Task: estimate the r2SCAN result for TiYO3F (C2/m) (remark: without LO-TO splitting).
Answer: highest phonon wavenumber at q = 0 (without LO–TO splitting) 777 cm⁻¹

Task: estimate the r2SCAN+rVV10 result for SrSi2B2O8 (Pnma) (remark: without LO-TO splitting).
Answer: highest phonon wavenumber at q = 0 (without LO–TO splitting) 1178 cm⁻¹

Q: What does GFN1-xTB (tight binding) give for rock-salt TiC (Fm-3m) (+0.8% biaxial strain in the (110) plane) (remark: without LO-TO splitting)?
A: The highest phonon wavenumber at q = 0 (without LO–TO splitting) is 380 cm⁻¹.

Q: What does PBEsol give for AlAs (at p = 1 GPa) (remark: without LO-TO splitting)?
A: The highest phonon wavenumber at q = 0 (without LO–TO splitting) is 359 cm⁻¹.
Experiment gives AlAs (zinc blende, F-43m) at ambient pressure a highest zone-centre phonon of 363 cm⁻¹ (Raman).

Task: estimate the r2SCAN result for elpasolite ScNaRb2F6 (remark: without LO-TO splitting).
Answer: highest phonon wavenumber at q = 0 (without LO–TO splitting) 516 cm⁻¹

Q: What does r2SCAN+rVV10 give for BaPTe3 (P2_1/c) (remark: without LO-TO splitting)?
A: The highest phonon wavenumber at q = 0 (without LO–TO splitting) is 400 cm⁻¹.

Task: estimate the r2SCAN result for HgNaPO4 (Cmcm) (remark: without LO-TO splitting).
Answer: highest phonon wavenumber at q = 0 (without LO–TO splitting) 1067 cm⁻¹

Q: What does PBE give for α-CsCl (remark: without LO-TO splitting)?
A: The highest phonon wavenumber at q = 0 (without LO–TO splitting) is 74 cm⁻¹.
In the lab, CsCl (Pm-3m) shows a highest zone-centre phonon of 101 cm⁻¹ (film, far-infrared transmission).